Computed values

Calculations on IO₂ (P2₁/c) with r2SCAN+rVV10, harmonic yield a min. optical phonon freq. at Γ (DFT-r2SCAN, neg. if imag.) of 46 cm-1, a r2SCAN wavenumber of the highest optical mode at Γ excluding the non-analytical term of 831 cm-1, a r2SCAN minimum phonon frequency ω_min over cell-doubling modes (< 0 if imaginary) of 27 cm-1, a phonon ω_min (r2SCAN, negative if imaginary, else 0) of 0 cm-1, a highest frequency in the r²SCAN phonon dispersion of 831 cm-1 and an average phonon frequency ⟨ω⟩ calculated with r2SCAN of 319 cm-1. As measured, it has a highest zone-centre phonon of 830 cm⁻¹ (Raman spectroscopy).
With r2SCAN meta-GGA, we obtain for CuPt-ordered Ga2AsP (R3m) an E_form of -0.48 eV/atom.
Calculations on SmThN₂ (R3̄m) with r2SCAN meta-GGA yield a volumetric mass density of 10.15 g/cm³, an E_hull (compound itself excluded from the hull) of 4 meV/atom and an electronic DOS g(EF) of 0.28 per eV per atom.
With r2SCAN meta-GGA, we obtain for Ta₃MoC₄ (R3̄m) an E_form of -0.42 eV/atom.
With r2SCAN meta-GGA, we obtain for RbAgF₂ (Cmcm) a volumetric mass density of 5.08 g/cm³, an E_hull (compound itself excluded from the hull) of 22 meV/atom and a crystal binding energy relative to isolated atoms of 3.35 eV/atom.
With RPBE, we obtain for AlB2-type ScB₂ (under an applied pressure of 6 GPa) a D(E) averaged from about 0.2 eV below to about 0.2 eV above EF of 0.296 states/eV per atom and an average Fermi velocity of 6.124 10⁵ m/s.
With r2SCAN meta-GGA, we obtain for Sr₄Hg₅O₈I₂ (C2/m) a volumetric mass density of 6.92 g/cm³, an E_hull (compound itself excluded from the hull) of 55 meV/atom and a crystal binding energy relative to isolated atoms of 3.39 eV/atom.
With GGA-PBE, we obtain for IrAgCu2 (I-4m2) a D(E) averaged from about 0.2 eV below to about 0.2 eV above EF of 0.681 states/eV per atom and an average Fermi velocity of 2.647 10⁵ m/s.